La₅ZnGe₃ in P6₃/mcm, hexagonal | r²SCAN | atomic volume: 28.0 Å3/atom
In2Ga2AsSb3 in P-4m2 | rev-vdW-DF2 (remark: doubtful: the cell isn't fully relaxed) | atomic volume: 31.6 Å3/atom
InSbSe₃ in Cmc2₁, orthorhombic, uniaxially strained by -3% along [100] | r2SCAN+D3(BJ) | atomic volume: 26.5 Å3/atom
BaCu₂RhF₈ in C2/m, monoclinic | r2SCAN+U | atomic volume: 14.3 Å3/atom
stannite CuMn₂InSe₄, under biaxial strain of -0.75% in the (001) plane | GGA-PBEsol | atomic volume: 23.3 Å3/atom
ZrRu3Ga2 in P4/mmm | r²SCAN | atomic volume: 14.8 Å3/atom
SrPdAuSi2 in F222 | HSE06 | atomic volume: 19.1 Å3/atom
Yb₅Ge₄ in Pnma, orthorhombic | r²SCAN | atomic volume: 24.0 Å3/atom; vs experimental value: volume = 23.88 Å³/atom (diffraction)